First-principles data

1. KScCrCl6 (C2/c): r²SCAN+U+rVV10 electron DOS effective mass 14 m₀, conduction band effective density of states Nc at 300 K 1.3e+21 per cm³, ΔE to next CB (same spin) 0.00 eV, ΔE from CBM to opposite-spin CBM 0.50 eV, mh 48 m₀, mh* (DOS) 11 m₀
2. Cs3Cr2O8H (C2/m): r²SCAN with spin–orbit coupling valence-band spin splitting Δv 0.00 meV, k-linear spin-splitting coefficient of the valence band 0.00 eV Å, spin splitting of the conduction band 0.00 meV, conduction-band spin-splitting coefficient α 0.00 eV Å
3. AlC2 (P6/mmm), on the lattice of AlB2: DFT-PBEsol min. optical phonon freq. at Γ (imag. as negative) -1066 cm-1
4. Cu6MgAl (Fm-3m), on the lattice of Pt6MgAl: EAM (force field) (remark: without LO-TO splitting) highest optical phonon frequency at Γ 328 cm-1
5. Ag3Al (I4/mmm): DFT-PBEsol ρ0λ within the basal plane 8.243 10⁻¹⁶ Ω m², out-of-plane (c-axis) ρλ product 9.553 10⁻¹⁶ Ω m²
6. Y4GeCBi (Cmcm): DFT-r2SCAN ε″ (interband, 3 eV) 12, ε″ (interband, 5 eV) 9.1
7. V5Mo (C2/m): PBEsol+DMFT largest long-lived d-shell local moment in the paramagnetic state 0.309 μ_B, largest unscreened (instantaneous) d-shell local moment 1.912 μ_B, m*/m_band 1.319
8. CuCdAlTe3 (Cm): r²SCAN+rVV10 magnetic moment per atom 0.00 Bohr magnetons per atom
9. KZrF5·H2O (P21/c): DFT-r2SCAN ΔE_hull 1 meV atom⁻¹, cohesive energy per atom 4.85 eV atom⁻¹, density 3.23 g/cc
10. Sr3In3Al (C2/m): DFT-r2SCAN modulus of rigidity 17.1 GPa, tensile modulus 44.0 GPa, Poisson's coefficient ν 0.29, density 4.64 g/cc, B 34.1 GPa, universal anisotropy index A^U 2.2
11. AgPdCuSn (I-4m2): DFT-r2SCAN min. optical phonon freq. at Γ (imag. as negative) 77.12 cm-1, basal-plane ρe-ph at 300 K 10.69 μΩ·cm, phonon-limited resistivity along the c axis at 300 K 10.23 μΩ·cm, e-ph coupling constant 0.447, 300 K electron mean free path 9.092 nm
12. BaZnSn (Cmcm): PET-OMat-S (machine-learned potential) volume per atom 32.4 A^3/atom [observed: BaZnSn (P63/mmc): volume = 31.37 Å³/atom (diffraction)]
13. 2H delafossite InAgO2: DFT-r2SCAN (remark: doubtful) hole eff. mass (directional harmonic avg.) 1.214 m₀
14. Nd6IrO12 (R-3), gap: own, wavelength: 365, period: 100, width: 30, height: 150: r²SCAN, with independent particles film RI at 365 nm 1.93, Im(ñ) of the film at 365 nm 0.11
15. KInGeO4 (P21/m): r²SCAN with spin–orbit coupling bandgap (r2SCAN, SOC included) 2.66 eV
16. NaYB8 (Cmmm), (221) surface: DFT-r2SCAN surface formation energy 1.87 J m-2